First-principles data

We ran DFT (r2SCAN) on BaZrWO6 (space group P-31c) (at 600 K) and found that its lattice thermal conductivity (κ_l) along [100] is 1.6 W/m-K, its b-axis lattice thermal conductivity is 1.6 W/m-K and its κ_lat (c axis) is 0.96 W/m-K.

We ran DFT (r2SCAN) on rhombohedral Mg2MnCr3S8 (space group R-3m) (at 300 K) (remark: metallic, and in good metals electrons carry most of the heat; the lattice part leaves out scattering by electrons, so may be too high) and found that its κ_L is 8.8 W/m-K, its k_L (no isotope scattering) is 8.9 W/m-K, its lattice thermal conductivity including grain-boundary scattering (100 nm grains) is 4.6 W/m-K, its lattice component of thermal diffusivity is 4.5 mm²/s, its heat capacity at constant volume (C_v) is 1.93 MJ/(m³ K) and its heat-capacity-weighted anharmonic linewidth-to-frequency ratio in percent is 1.1.

We ran DFT (r2SCAN) on C40 tantalum disilicide (at 600 K) (remark: metallic, and in good metals electrons carry most of the heat; by r2SCAN, their part is 25 W/(m K) at 300 K; the lattice part leaves out scattering by electrons, so may be too high) and found that its lattice thermal conductivity (κ_l) along [100] is 8.0 W/m-K, its b-axis lattice thermal conductivity is 8.0 W/m-K and its κ_lat (c axis) is 11 W/m-K.

When Ag3TaTe2Se2 (space group Cmm2) (at 300 K) is calculated with r2SCAN+rVV10, the lattice thermal conductivity (κ_l) along [100] is 1.6 W/m-K, the b-axis lattice thermal conductivity is 1.8 W/m-K and the κ_lat (c axis) is 1.6 W/m-K.

When orthorhombic Sr2YCu2AlO7 (space group Ima2) (at 600 K) is calculated with DFT (r2SCAN), the lattice thermal conductivity (κ_l) along [100] is 1.2 W/m-K, the b-axis lattice thermal conductivity is 1.9 W/m-K and the κ_lat (c axis) is 2.4 W/m-K.

We ran r2SCAN+U on monoclinic Ag2NiPdO4 (space group P2/m) (at 600 K) and found that its lattice thermal conductivity (κ_l) along [100] is 6.7 W/m-K, its b-axis lattice thermal conductivity is 11 W/m-K and its κ_lat (c axis) is 11 W/m-K.

We ran DFT (r2SCAN) on α-alumina (space group R-3c) (at 300 K) and found that its lattice thermal conductivity (κ_l) along [100] is 35 W/m-K, its b-axis lattice thermal conductivity is 35 W/m-K and its κ_lat (c axis) is 38 W/m-K. Experiment gives it a thermal conductivity of 0.3 W/(cm K) (corundum, in the basal plane, 298 K) and a thermal conductivity of 40 W/(m K) (sapphire, single crystal, along c, 298 K).

When trigonal ZnPtIrO6 (space group P-31c) (at 300 K) is calculated with DFT (r2SCAN), the lattice thermal conductivity (κ_l) along [100] is 7.7 W/m-K, the b-axis lattice thermal conductivity is 7.7 W/m-K and the κ_lat (c axis) is 3.7 W/m-K.

We ran r2SCAN+rVV10 on C22H12MnO8 (space group P-1) (at 300 K) and found that its κ_L is 2.1 W/m-K, its k_L (no isotope scattering) is 2.1 W/m-K, its lattice thermal conductivity including grain-boundary scattering (100 nm grains) is 1.9 W/m-K, its lattice component of thermal diffusivity is 1.3 mm²/s, its heat capacity at constant volume (C_v) is 1.71 MJ/(m³ K) and its heat-capacity-weighted anharmonic linewidth-to-frequency ratio in percent is 7.0.

When monoclinic bismuth metaphosphate (BiP3O9) (space group P21/c) (at 600 K) is calculated with DFT (r2SCAN), the κ_L is 1.0 W/m-K, the k_L (no isotope scattering) is 1.0 W/m-K, the lattice thermal conductivity including grain-boundary scattering (100 nm grains) is 0.99 W/m-K, the lattice component of thermal diffusivity is 0.39 mm²/s and the heat capacity at constant volume (C_v) is 2.67 MJ/(m³ K).

When Cd2SnGeP4 (space group I-4) (at 600 K) is calculated with DFT (r2SCAN), the lattice thermal conductivity (κ_l) along [100] is 5.9 W/m-K, the b-axis lattice thermal conductivity is 5.9 W/m-K and the κ_lat (c axis) is 5.5 W/m-K.

We ran DFT (r2SCAN) on fergusonite holmium niobate (at 600 K) and found that its lattice thermal conductivity (κ_l) along [100] is 3.0 W/m-K, its b-axis lattice thermal conductivity is 2.4 W/m-K and its κ_lat (c axis) is 3.0 W/m-K.

When orthorhombic Ga2VO4 (space group Imma) (at 600 K) is calculated with r2SCAN+U, the lattice thermal conductivity (κ_l) along [100] is 10 W/m-K, the b-axis lattice thermal conductivity is 10 W/m-K and the κ_lat (c axis) is 11 W/m-K.

We ran DFT (r2SCAN) on Sc2WO6 (space group P321) (at 300 K) and found that its κ_L is 4.3 W/m-K, its k_L (no isotope scattering) is 4.3 W/m-K, its lattice thermal conductivity including grain-boundary scattering (100 nm grains) is 2.8 W/m-K, its lattice component of thermal diffusivity is 1.6 mm²/s, its heat capacity at constant volume (C_v) is 2.65 MJ/(m³ K) and its heat-capacity-weighted anharmonic linewidth-to-frequency ratio in percent is 2.6.

When SiS2 (space group Pna21) (at 300 K) is calculated with DFT (r2SCAN), the κ_L is 7.1 W/m-K, the k_L (no isotope scattering) is 7.2 W/m-K, the lattice thermal conductivity including grain-boundary scattering (100 nm grains) is 4.5 W/m-K, the lattice component of thermal diffusivity is 4.6 mm²/s, the heat capacity at constant volume (C_v) is 1.53 MJ/(m³ K) and the heat-capacity-weighted anharmonic linewidth-to-frequency ratio in percent is 0.86.

When rhombohedral bismuth ferrite (at 300 K) is calculated with r2SCAN+U, the κ_L is 3.8 W/m-K, the k_L (no isotope scattering) is 3.8 W/m-K, the lattice thermal conductivity including grain-boundary scattering (100 nm grains) is 2.6 W/m-K, the lattice component of thermal diffusivity is 1.4 mm²/s, the heat capacity at constant volume (C_v) is 2.73 MJ/(m³ K) and the heat-capacity-weighted anharmonic linewidth-to-frequency ratio in percent is 4.7. In the lab, BiFeO3 (R3c) shows a thermal conductivity of 2.17 W/(m K) (295 K, optothermal Raman thermometry).

When rhombohedral Gd4Si3S12 (space group R3c) (at 600 K) is calculated with DFT (r2SCAN), the lattice thermal conductivity (κ_l) along [100] is 0.38 W/m-K, the b-axis lattice thermal conductivity is 0.38 W/m-K and the κ_lat (c axis) is 0.54 W/m-K.

When EuFeTeO6 (space group P-31c) (at 600 K) is calculated with r2SCAN+U, the κ_L is 3.0 W/m-K, the k_L (no isotope scattering) is 3.1 W/m-K, the lattice thermal conductivity including grain-boundary scattering (100 nm grains) is 2.6 W/m-K, the lattice component of thermal diffusivity is 1.0 mm²/s, the heat capacity at constant volume (C_v) is 2.97 MJ/(m³ K) and the heat-capacity-weighted anharmonic linewidth-to-frequency ratio in percent is 3.1.

We ran DFT (r2SCAN) on monoclinic Sr3Ta2O8 (space group C2/c) (at 600 K) and found that its κ_L is 2.2 W/m-K, its k_L (no isotope scattering) is 2.2 W/m-K, its lattice thermal conductivity including grain-boundary scattering (100 nm grains) is 1.8 W/m-K, its lattice component of thermal diffusivity is 0.89 mm²/s, its heat capacity at constant volume (C_v) is 2.53 MJ/(m³ K) and its heat-capacity-weighted anharmonic linewidth-to-frequency ratio in percent is 5.3.

When GaAl3N4 (space group Pmn21) (at 300 K) is calculated with DFT (r2SCAN), the κ_L is 120 W/m-K, the k_L (no isotope scattering) is 120 W/m-K, the lattice thermal conductivity including grain-boundary scattering (100 nm grains) is 30 W/m-K, the lattice component of thermal diffusivity is 49 mm²/s, the heat capacity at constant volume (C_v) is 2.43 MJ/(m³ K) and the heat-capacity-weighted anharmonic linewidth-to-frequency ratio in percent is 0.26.

We ran r2SCAN+U on CoSb2O6 (space group P42/mnm) (at 600 K) and found that its lattice thermal conductivity (κ_l) along [100] is 11 W/m-K, its b-axis lattice thermal conductivity is 11 W/m-K and its κ_lat (c axis) is 14 W/m-K.

We ran DFT (r2SCAN) on Ag2BeSiS4 (space group I-4) (at 300 K) and found that its lattice thermal conductivity (κ_l) along [100] is 1.5 W/m-K, its b-axis lattice thermal conductivity is 1.5 W/m-K and its κ_lat (c axis) is 1.2 W/m-K.

When triclinic Ca3Al3N5 (space group P-1) (at 600 K) is calculated with DFT (r2SCAN), the lattice thermal conductivity (κ_l) along [100] is 3.4 W/m-K, the b-axis lattice thermal conductivity is 2.8 W/m-K and the κ_lat (c axis) is 3.3 W/m-K.

When monoclinic NiCo2SiO4 (space group Cm) (at 300 K) is calculated with r2SCAN+U, the lattice thermal conductivity (κ_l) along [100] is 6.5 W/m-K, the b-axis lattice thermal conductivity is 10 W/m-K and the κ_lat (c axis) is 7.0 W/m-K.

When BaCr2(P2O7)2 (space group P-1) (at 300 K) is calculated with r2SCAN+U, the κ_L is 4.3 W/m-K, the k_L (no isotope scattering) is 4.3 W/m-K, the lattice thermal conductivity including grain-boundary scattering (100 nm grains) is 3.2 W/m-K, the lattice component of thermal diffusivity is 2.2 mm²/s, the heat capacity at constant volume (C_v) is 2.00 MJ/(m³ K) and the heat-capacity-weighted anharmonic linewidth-to-frequency ratio in percent is 1.1.

We ran DFT (r2SCAN) on pseudowollastonite-type barium germanate (at 600 K) and found that its κ_L is 1.3 W/m-K, its k_L (no isotope scattering) is 1.3 W/m-K, its lattice thermal conductivity including grain-boundary scattering (100 nm grains) is 1.1 W/m-K, its lattice component of thermal diffusivity is 0.63 mm²/s, its heat capacity at constant volume (C_v) is 2.10 MJ/(m³ K) and its heat-capacity-weighted anharmonic linewidth-to-frequency ratio in percent is 6.8.

We ran DFT (r2SCAN) on tetragonal MgGaAlO4 (space group P4122) (at 300 K) and found that its κ_L is 39 W/m-K, its k_L (no isotope scattering) is 40 W/m-K, its lattice thermal conductivity including grain-boundary scattering (100 nm grains) is 17 W/m-K, its lattice component of thermal diffusivity is 13 mm²/s, its heat capacity at constant volume (C_v) is 2.96 MJ/(m³ K) and its heat-capacity-weighted anharmonic linewidth-to-frequency ratio in percent is 0.65.